crystal  space group  system  method  theoretical band gap [eV]  expt.
gamma-lithium metaborate  -  -  DD-r2SCANH  11.4  LiBO2 (P21/c): optical gap = 7.56 eV (vacuum-UV transmission cutoff)
Cs2KLaF6  Fm-3m  -  HSE06  8.1  -
Al2AsP  P-4m2  -  GW (G0W0 from PBE)  1.8  -
rhombohedral SnTe (tin monotelluride)  R$\bar{3}$m  with the lattice vectors of GeTe  LDA  0.0  unstrained SnTe (Fm-3m): band gap = 0.18 eV
hexagonal Ag$_2$Al$_3$Lu$_3$Pt  P$\bar{6}$2m  -  r2SCAN  0.0  -
orthorhombic CGeSi$_8$  Imm2  -  LAK  0.2  -
Na3SrTaO5  P-1  -  HSE06  5.7  -
LiBGeO4  I-4  at 3 GPa  HSE06@PBE  6.8  -